Calculated properties

Experimentally, LaNi2P2 (I4/mmm) has a Sommerfeld coefficient of 7.4 mJ/(mol K²) (at low temperatures, from the heat capacity, on a polycrystal). PBEsol+DMFT gives LaNi2P2 in I4/mmm (+1% biaxial strain in the (001) plane) an electronic heat capacity coefficient γ of 4.905 mJ/(mol K²).
PBEsol+DMFT predicts that Mg3HfTi2Ag6 in Cmmm (-2% uniaxial strain along [100]) has an electronic heat capacity coefficient γ of 38.00 mJ/(mol K²).
PBEsol+DMFT gives Cr2TaNbC4 in R3m (R3m-ordered, unlike-pair fraction 20%) an electronic heat capacity coefficient γ of 38.488 mJ/(mol K²).
PBEsol+DMFT gives β-W-type Nb3In an electronic heat capacity coefficient γ of 19.644 mJ/(mol K²).
PBEsol+DMFT predicts that TiAuAl in P63/mmc has an electronic heat capacity coefficient γ of 12.933 mJ/(mol K²).
PBEsol+DMFT gives RuW3CN3 in P-6m2 an electronic heat capacity coefficient γ of 12.792 mJ/(mol K²).
PBEsol+DMFT predicts that PdCuBr6 in C2/m has an electronic heat capacity coefficient γ of 10.272 mJ/(mol K²).
Measurements on unstrained Pt0.5Ni0.5 (alloy, disordered fcc, Fm-3m) find a Sommerfeld coefficient of 12.81 mJ/(mol K²) (polycrystal, disordered, low-temperature specific heat). PBEsol+DMFT predicts that L10 NiPt in P4/mmm (shear strain of +3% between the [001] and [100] directions) has an electronic heat capacity coefficient γ of 14.086 mJ/(mol K²).
PBEsol+DMFT gives Zr3Ru2Cu in P4/mmm an electronic heat capacity coefficient γ of 8.904 mJ/(mol K²).
PBEsol+DMFT predicts that NbPt3 in P21/m ((010) plane strained biaxially by -1.2%) has an electronic heat capacity coefficient γ of 4.216 mJ/(mol K²).
PBEsol+DMFT gives CaLaPdGa in F-43m an electronic heat capacity coefficient γ of 7.492 mJ/(mol K²).
PBEsol+DMFT gives FeSi5 in I4/mcm (lattice fixed to that of FeGa5) an electronic heat capacity coefficient γ of 11.760 mJ/(mol K²).
PBEsol+DMFT predicts that Ni2Si in P-62m has an electronic heat capacity coefficient γ of 2.553 mJ/(mol K²).
PBEsol+DMFT predicts that WMnFeAl in F-43m has an electronic heat capacity coefficient γ of 1.472 mJ/(mol K²).
PBEsol+DMFT predicts that VFe3 in I4/mmm has an electronic heat capacity coefficient γ of 71.60 mJ/(mol K²).
PBEsol+DMFT predicts that a thin (101)-oriented layer of Pt3Ga (about 9 Å thick, with nickel in place of the outermost platinum) has an electronic heat capacity coefficient γ of 16.620 mJ/(mol K²).
PBEsol+DMFT gives Hf3ZrTi4Mn4Ru4 in P-43m an electronic heat capacity coefficient γ of 49.94 mJ/(mol K²).
PBEsol+DMFT gives Pd5Cd in C2/m an electronic heat capacity coefficient γ of 14.544 mJ/(mol K²).
PBEsol+DMFT predicts that CoIr3 in I4/mmm (lattice fixed to that of CoPt3) has an electronic heat capacity coefficient γ of 18.992 mJ/(mol K²).
PBEsol+DMFT gives Co4Cu5Ni in P2/m an electronic heat capacity coefficient γ of 161.0 mJ/(mol K²).
PBEsol+DMFT gives Mg2NiAl in P63/mmc (+1.5% uniaxial strain along [1-100]) an electronic heat capacity coefficient γ of 3.472 mJ/(mol K²).
PBEsol+DMFT predicts that Co3GeAl2 in P4/mmm has an electronic heat capacity coefficient γ of 21.150 mJ/(mol K²).
PBEsol+DMFT gives Cu3Pt3NiSn in Amm2 an electronic heat capacity coefficient γ of 13.600 mJ/(mol K²).
PBEsol+DMFT gives ScCo4Au in F-43m an electronic heat capacity coefficient γ of 101.76 mJ/(mol K²).